Calculated properties

crystal; symmetry; case; functional; result; observed
Ac₂NiMnO₆; P4/mmm, no. 123; -; r2SCAN+U; "maximum on-site magnetic moment 2.91 μB; magnetization 0.48 T; magnitude of the spin polarization at the Fermi level 100 %; lowest energy among non-FM spin configurations, referenced to FM 14 meV per magnetic atom"; -
Zr5NiAl2; I4/mcm; -; r2SCAN+rVV10; volume per atom 19.7 Å3/atom; -
PbICl; R3̄m, no. 166; -; r2SCAN+rVV10; "frequency of the softest optical mode at the Brillouin-zone center 29 1/cm; maximum zone-center phonon frequency with LO-TO splitting 183 1/cm; lowest principal static relative permittivity 7.37"; -
Sn₃Se₂S₄; P3̄m1, no. 164; -; r2SCAN+rVV10; "density 4.85 g/cc; ΔE vs. competing phases 13 meV per atom; cohesion energy 3.61 eV/atom"; -
RbNa₃O₂; P2₁/m, no. 11; -; DFT (r2SCAN); "density 3.31 g/cc; ΔE vs. competing phases 73 meV per atom; cohesion energy 2.82 eV/atom"; -
RbNaMgO₂; C2/c, no. 15; -; DFT (r2SCAN); volume per atom 15.8 Å3/atom; -
RbSr₃Sn₃Cl₁₃; R3, no. 146; -; HSEsol; E_form -1.88 eV/atom; -
Ca₆PtPbN₂; Fm3̄m, no. 225; -; DFT (r2SCAN); theoretical smallest direct gap 0.66 eV; -
AuCdSn₃; R3̄m, no. 166; -; DFT (r2SCAN); E_form -0.07 eV/atom; -
Nb₂MoN₃; P6̄m2, no. 187; -; DFT (PBEsol); room-temperature resistivity 43.4 uOhm cm; -
LiGdOSe; R3̄m, no. 166; face: (0 0 1); r2SCAN, with faces that a learned potential relaxed and DFT didn't; formation energy of a 5 nm nanoparticle from MLIP-relaxed slabs (no DFT relaxation) -2.515 eV/atom; -
Sr2VO3Cl; P4/nmm; -; r2SCAN+rVV10; "density 4.75 g/cc; ΔE vs. competing phases -10 meV per atom; cohesion energy 5.65 eV/atom; D(E_F) 0.35 per eV per atom"; -
B2 ZrOs; -; -; DFT (PBEsol); "density 13.64 g/cc; mean NN distance 2.813 angstrom; length of lattice vector a 3.248 angstrom; mean bond length between the Zr site and its 8 nearest neighbours 2.813 angstrom"; a = 3.263 Å (diffraction)
Ac₂SnTe₄Se₃; P2₁/m, no. 11; wavelength: 633, thickness: 10; r2SCAN+rVV10; "b* (yellowness/blueness) 1; chroma 5; solar absorptivity of a planar surface 46 %; visible light transmittance of a film 10 nm thick 60 %; spectral width of the hyperbolic region 1.70 eV; polarised reflectance contrast ΔR at 633 nm 32 points"; -
K₈Sb₂O₉; C2/m, no. 12; -; DFT (r2SCAN); "density 3.02 g/cc; cohesion energy 3.60 eV/atom"; -
KNaV₂N₄; I4̄, no. 82; -; r2SCAN+rVV10; bulk elastic modulus 73 GPa; -
LiHo₄CoO₈; C2/m, no. 12; -; r2SCAN+U; "density 9.09 g/cc; ΔE vs. competing phases 103 meV per atom"; -
Ti₂MoCN₂; P3m1, no. 156; -; WC; theoretical band-gap energy 0.00 eV; -
ZnBr₂; I4̄2d, no. 122; -; HISS; "theoretical HISS band gap 5.19 eV; theoretical smallest vertical gap relative to the band gap E_g, both from HISS 0.00 eV"; -
SiSn; P6̄m2, no. 187; -2.4% (0001) biaxial strain, out-of-plane dimension fixed; DFT (r2SCAN); theoretical band-gap energy 0.29 eV; -
Si₅O(PO₄)₆; R3̄, no. 148; -; DFT (r2SCAN); "density 2.79 g/cc; ΔE vs. competing phases -10 meV per atom; cohesion energy 5.79 eV/atom"; -
LiSnF₃; P6₃mc, no. 186; -; DFT (r2SCAN); optical dielectric constant calculated with r2SCAN 2.85; -
CaPt₃Ge₂; P6/mmm, no. 191; -; DFT (r2SCAN); "density 11.80 g/cc; cohesion energy 5.18 eV/atom; D(E_F) 0.61 per eV per atom"; -
InAlP₂S₈; P222, no. 16; -; optB86b-vdW; "density 2.39 g/cc; ΔE vs. competing phases 70 meV per atom"; -